{"compound": "V6NiSi", "space_group": "Pm-3, No. 200", "method": "r²SCAN", "mean Bader basin volume (V) [Å³]": 11.3, "mean Bader basin volume (Ni) [Å³]": 15.7, "mean Bader basin volume (Si) [Å³]": 17.5}
{"compound": "In3Te2(0001) surface", "space_group": "R-3m, No. 166", "method": "r2SCAN+rVV10", "work function [eV]": 4.24}
{"compound": "potassium tetrahydridozincate", "space_group": "Pnma, No. 62", "method": "r²SCAN", "shear modulus [GPa]": 13.1, "Young's modulus [GPa]": 32.0, "Poisson ratio": 0.22, "density [g/cm³]": 2.16, "hydrostatic bulk modulus [GPa]": 19.0, "universal anisotropy index": 0.02}
{"compound": "ZnRuSbO6", "space_group": "P42nm, No. 102", "method": "r²SCAN", "mean on site force constant (Zn) [N/m]": 146, "mean on site force constant (Ru) [N/m]": 546, "mean on site force constant (Sb) [N/m]": 497, "mean on site force constant (O) [N/m]": 226}
{"compound": "TiPd12Ag3", "space_group": "P4/mmm, No. 123", "method": "r²SCAN", "mean Bader charge (Ti) [e]": 1.62, "mean Bader charge (Pd) [e]": -0.17, "mean Bader charge (Ag) [e]": 0.15}
{"compound": "Ba2Bi2O2Te3", "space_group": "C2/m", "method": "GGA-PBEsol", "remark": "doubtful", "mean electron effective mass [electron masses]": 0.23}
{"compound": "Sr2TmReO6", "space_group": "Fm-3m, No. 225", "method": "r²SCAN", "unscreened plasma energy of free electrons [eV]": 2.05, "lowest plasmon [eV]": 1.05, "width of clear window above plasmon [eV]": 2.65, "sunlight absorbed by an opaque piece [%]": 81, "daylight through a 10 nm film [%]": 97, "mean interband ε2 from 800 to 2500 nm": 0.19}
{"compound": "AgCuCdGeSe4", "space_group": "I-4, No. 82", "method": "r2SCAN with spin–orbit coupling", "remark": "The undoped crystal's own electrons and holes change the coefficient by 10 μV/K or more up to 10¹⁸ per cm³ at 300 K, up to 10¹⁹ at 600 K and up to 10²⁰ at 900 K, and the second set's often at heavier doping and lower temperature too. Those values, of which some even have their sign reversed, hang on the gap, and on giving electrons and holes the same relaxation time. r2SCAN usually makes a gap too narrow. HSE06 gives these bands a gap of 0.76 eV", "undoped Seebeck coefficient with scattering by density of states (300 K) [μV/K]": -158, "undoped Seebeck coefficient with scattering by density of states (600 K) [μV/K]": -79, "undoped Seebeck coefficient with scattering by density of states (900 K) [μV/K]": -57}
{"compound": "Cs2SiH5F", "space_group": "I4mm, No. 107", "method": "r²SCAN", "energy above hull [meV/atom]": 0.0, "cohesive energy [eV/atom]": 2.87, "density [g/cm³]": 3.30}
{"compound": "CoCl2·H2O", "space_group": "Pna21", "system": "(010) surface, ending in H over O, from the bulk band edges", "method": "r2SCAN+U+rVV10", "surface electron affinity [eV]": 3.62}
{"compound": "Li2(OH)I", "space_group": "Pnma, No. 62", "system": "point defect Cl_O", "method": "HSE06", "transition level above valence band (+1/-1) [eV]": 2.96, "transition level below conduction band (+1/-1) [eV]": 2.49}
{"compound": "CuBS2", "space_group": "Pna21, No. 33", "method": "DD-RSH-CAM with spin-orbit coupling", "calculated band gap [eV]": 3.67, "experiment": "CuBS2 (I-42d): optical gap 3.61 eV (at an unstated temperature, by diffuse reflectance, on a powder)"}
{"compound": "La3Pt8Zn", "space_group": "R3m, No. 160", "method": "r²SCAN", "field gradient Vzz (Zn) [×10²¹ V/m²]": -4.17, "field gradient's asymmetry (Zn)": 0.00, "quadrupole coupling size (Zn) [MHz]": 12.3, "highest NQR line (Zn) [MHz]": 3.69}
{"compound": "Ti5Co6Cu", "space_group": "Immm", "method": "EAM (force field)", "remark": "doubtful: it relaxed to a cell whose proportions differ from the given one's by over 8%; without LO-TO splitting", "highest zone-center phonon frequency [cm⁻¹]": 312}
{"compound": "32.6B2O3–31.9ZnO–12.3Al2O3–23.2CaO glass (mol%)", "method": "r2SCAN+rVV10", "remark": "a learned potential made the glass", "density [g/cm³]": 3.124, "Young's modulus [GPa]": 69.155, "mean coordination of the cations": 4.151, "mean bond length [Å]": 1.857, "formation energy [eV/atom]": -2.630}
{"compound": "La6P5F", "space_group": "C2/m, No. 12", "method": "r2SCAN+rVV10", "electrons per atom (filled shells, La 5d)": 1.9, "band centre from the Fermi level (filled shells, La 5d) [eV]": -2.90, "electrons per atom (filled shells, La 4f)": 0.2, "band centre from the Fermi level (filled shells, La 4f) [eV]": -2.14, "electrons per atom (filled shells, P 3p)": 3.8, "band centre from the Fermi level (filled shells, P 3p) [eV]": -2.49}
{"compound": "K2TaNbO6", "space_group": "P4/mmm", "method": "HSE06", "remark": "doubtful: it includes the strain energy of another functional's geometry", "formation energy [eV per atom]": -2.70}
{"compound": "CsUCl5", "space_group": "C2/c, No. 15", "method": "r2SCAN+U", "mean Bader charge (Cs) [e]": 0.90, "mean Bader charge (U) [e]": 2.42, "mean Bader charge (Cl) [e]": -0.66}
{"compound": "ZrTe4", "space_group": "P4/mcc", "method": "r2SCAN+rVV10", "absorption of a small sphere in water (400 to 700 nm) [μm²/μm³]": 9.2, "absorption of a small sphere in water (700 to 1350 nm) [μm²/μm³]": 5.4}
{"compound": "YPt4Ga2Al", "space_group": "R-3m, No. 166", "system": "point defect Zn_Pt (4-fold site), 1 in every 16 substituted", "method": "GGA-PBEsol", "density of states within about 0.4 eV of the Fermi level [states/eV per atom]": 0.321}
{"compound": "RbFe(SO4)2", "space_group": "P-3, No. 147", "method": "r2SCAN+U and HSE06", "electronic permittivity": 2.73, "ionic permittivity": 5.16, "refractive index": 1.65, "birefringence": 0.064, "reflectance below the gap": 0.060, "electronic polarisability [Å³ per formula unit]": 14.9}
{"compound": "In3Al3Sb2As4", "space_group": "P3m1, No. 156", "system": "-2% (11-20) biaxial strain", "method": "r²SCAN", "lowest optical phonon at the zone centre (negative if imaginary) [cm⁻¹]": 29.91}
{"compound": "CsInCl2F2", "space_group": "P4/mmm", "method": "r2SCAN+rVV10 shifted to the HSE06 gap", "refractive index at long wavelengths": 1.62, "electronic permittivity": 2.63, "refractive index at 589 nm": 1.64, "birefringence at long wavelengths": 0.082, "birefringence at 589 nm": 0.091, "Abbe number": 48}
{"compound": "Y2Ni3RuGa4", "space_group": "P-4m2, No. 115", "method": "r²SCAN", "states at the Fermi level [per eV per atom]": 0.49}